Computed values

- AuSSrTe₂Y in Cmcm, no. 63: PBE0 theoretical minimum direct energy gap 2.104 eV
- Cl₃H₄NPb in R3, no. 146: LDA theoretical minimum direct energy gap 2.805 eV
- Li₆MoO₆ in R3̄, no. 148: B1WC theoretical minimum direct energy gap 4.223 eV
- Rb2H2Se in C2/c: DD-RSH-CAM theoretical minimum direct energy gap 5.495 eV
- Se₂W in P6̄m2, no. 187, pressurized to 8 GPa: HSEsol theoretical minimum direct energy gap 2.305 eV; vs observed: Se2W (2H, P63/mmc) at ambient pressure: smallest direct gap 1.71 eV (77 K, A exciton transition energy, exciton binding not added)
- Br₂ITl in P6₃/mmc, no. 194: MS2 theoretical minimum direct energy gap 2.102 eV
- HgAg2I4 in I-42m: DD-r2SCANH theoretical minimum direct energy gap 2.810 eV; vs observed: HgAg2I4 (I-4): band gap 2.45 eV (nanostructure, diffuse reflectance)
- Au2Te2S in C2/m: HISS+SOC (remark: doubtful) theoretical minimum direct energy gap 1.158 eV
- SnTe₂ in P3̄m1, no. 164, (0001) surface plane, film thickness 5.7 Å: HSE (remark: doubtful) theoretical minimum direct energy gap 0.744 eV
- IKO₆Pt in P312, no. 149, +1.5% isotropic strain within the (112̄0) plane: GGA-PBEsol theoretical minimum direct energy gap 2.088 eV
- HfO₄Zr in P2/c, no. 13: HSEsol theoretical minimum direct energy gap 5.757 eV
- AsIn₆NP₄ in P3m1, no. 156, pressurized to 2 GPa: r2SCAN50 theoretical minimum direct energy gap 1.998 eV
- Tl2HSBr in P21/m, +2% uniaxial strain along [100], other dimensions held: HSE theoretical minimum direct energy gap 2.549 eV
- Al₆AsP₅ in P3m1, no. 156, pressurized to 1.5 GPa: HSE theoretical minimum direct energy gap 3.011 eV
- Bi2Se3 in R-3c, (0001) surface, 6.5 Å film: HSE theoretical minimum direct energy gap 1.493 eV; vs observed: bulk Bi2Se3 (tetradymite, R-3m): band gap 0.27 eV (298 K)
- AsB₂Sb in R3m, no. 160: evGW0@r2SCAN theoretical minimum direct energy gap 2.013 eV
- C₂HgN₂S₂ in P2₁/c, no. 14: GW (G0W0 from HSE06) theoretical minimum direct energy gap 5.147 eV
- CdHgS₄Zn₂ in Cm, no. 8, pressurized to 2 GPa: HSE theoretical minimum direct energy gap 2.077 eV
- AgAlGeS₄ in I4̄, no. 82, uniaxial strain ∥ [001]: -2%: HSE theoretical minimum direct energy gap 3.470 eV, direction-averaged hole mass mh (harmonic mean) 1.167 m_0, median optical transition energy 6.918 eV
- Ag₂PbS₄Sn in I222, no. 23, initial structure: I222 (form 1): HSE theoretical minimum direct energy gap 1.473 eV
- Zn2SnGeN4 in Pmn21: DD-r2SCANH theoretical minimum direct energy gap 2.054 eV
- chalcopyrite MgSb₂Sn: HSE theoretical minimum direct energy gap 0.936 eV
- wurtzite-derived Mg₂N₃P: DD-RSH-CAM theoretical minimum direct energy gap 6.910 eV
- Sr2Ca2AsS2Cl in Imm2: OFR2 theoretical minimum direct energy gap 1.354 eV
- CaS₂Se₂Zn₃ in R3m, no. 160: DD-r2SCANH theoretical minimum direct energy gap 2.825 eV
- TiBr2Cl in Amm2, -0.5% biaxial strain in the (100) plane: HSE06+D3 theoretical minimum direct energy gap 1.705 eV, E(ε) − E(0) 0.337 meV per atom, average in-plane stress (σxx + σyy)/2 (tensile > 0) -0.089 GPa
- O₂Sn in Ibam, no. 72, pressurized to 6 GPa: DD-RSH-CAM theoretical minimum direct energy gap 3.662 eV; vs observed: O2Sn (rutile, P42/mnm) at ambient pressure: band gap 3.7 eV (0 K)
- BaCaHgF6 in Imm2: HSE theoretical minimum direct energy gap 5.034 eV
- mazorite (Ba₃O₈P₂): DD-r2SCANH+SOC theoretical minimum direct energy gap 8.848 eV
- MgO₃Sn₂ in Pmn2₁, no. 31, -1% isotropic strain within the (001) plane: HSE theoretical minimum direct energy gap 2.026 eV, direction-averaged hole mass mh (harmonic mean) 0.481 m_0, median optical transition energy 4.711 eV
- F₄Si in I4̄3m, no. 217: DD-r2SCANH theoretical minimum direct energy gap 16.21 eV
- As₄BaMg₂Sr₃ in Cm, no. 8: HSE theoretical minimum direct energy gap 1.685 eV